Q: What does PBEsol+DMFT give for Hf3FeIr2 (P4/mmm) ((001) in-plane biaxial strain of -1.2%)?
A: The electronic heat capacity coefficient γ is 24.570 mJ/(mol K²).

Q: What does PBEsol+DMFT give for ScCo2In (Cmmm)?
A: The electronic heat capacity coefficient γ is 2.228 mJ/(mol K²).

Task: estimate the PBEsol+DMFT result for MnFe (P-6m2).
Answer: electronic heat capacity coefficient γ 8.028 mJ/(mol K²)

Task: estimate the PBEsol+DMFT result for MnGa4 (Im-3m) (+2% biaxial strain in the (111) plane).
Answer: electronic heat capacity coefficient γ 20.235 mJ/(mol K²)
In experiments on MnGa4 (Im-3m), the Sommerfeld coefficient is 9.15 mJ/(mol K²) (at low temperatures, by relaxation calorimetry, on several crystals glued together).

Task: estimate the PBEsol+DMFT result for TiCoGeSi (Pmn21).
Answer: electronic heat capacity coefficient γ 6.112 mJ/(mol K²)

Task: estimate the PBEsol+DMFT result for a slab cut parallel to the (10-10) plane of CoSn (~10 Å thick, outermost Sn replaced by Si).
Answer: electronic heat capacity coefficient γ 12.850 mJ/(mol K²)

Task: estimate the PBEsol+DMFT result for a slab cut parallel to the (0001) plane of TaNb2Co9 (thickness: approx. 12 Å, indexing: ordered cell).
Answer: electronic heat capacity coefficient γ 73.21 mJ/(mol K²)

Q: What does PBEsol+DMFT give for MgCo2B2 (100) (I4/mmm) (thickness t = 5.1 Å)?
A: The electronic heat capacity coefficient γ is 9.205 mJ/(mol K²).

Task: estimate the PBEsol+DMFT result for PdCo2Pt5Ni2 (P2/m) (under uniaxial strain of +1% in the [100] direction).
Answer: electronic heat capacity coefficient γ 127.3 mJ/(mol K²)

Task: estimate the PBEsol+DMFT result for Co2GaGe (Fm-3m) (+1.5% uniaxial strain along [111]).
Answer: electronic heat capacity coefficient γ 26.736 mJ/(mol K²)

Q: What does PBEsol+DMFT give for TiNiC (P-62m)?
A: The electronic heat capacity coefficient γ is 1.641 mJ/(mol K²).

Q: What does PBEsol+DMFT give for NbRu2Al (P4/mmm)?
A: The electronic heat capacity coefficient γ is 1.672 mJ/(mol K²).

Task: estimate the PBEsol+DMFT result for MoMnCoZn (F-43m).
Answer: electronic heat capacity coefficient γ 2.820 mJ/(mol K²)

Q: What does PBEsol+DMFT give for Fe4Co3PtB4 (Amm2)?
A: The electronic heat capacity coefficient γ is 160.6 mJ/(mol K²).

Task: estimate the PBEsol+DMFT result for MnGa2SbO8 (Cmmm).
Answer: electronic heat capacity coefficient γ 26.65 mJ/(mol K²)

Q: What does PBEsol+DMFT give for Ni2TeSe6 (P-31m)?
A: The electronic heat capacity coefficient γ is 14.814 mJ/(mol K²).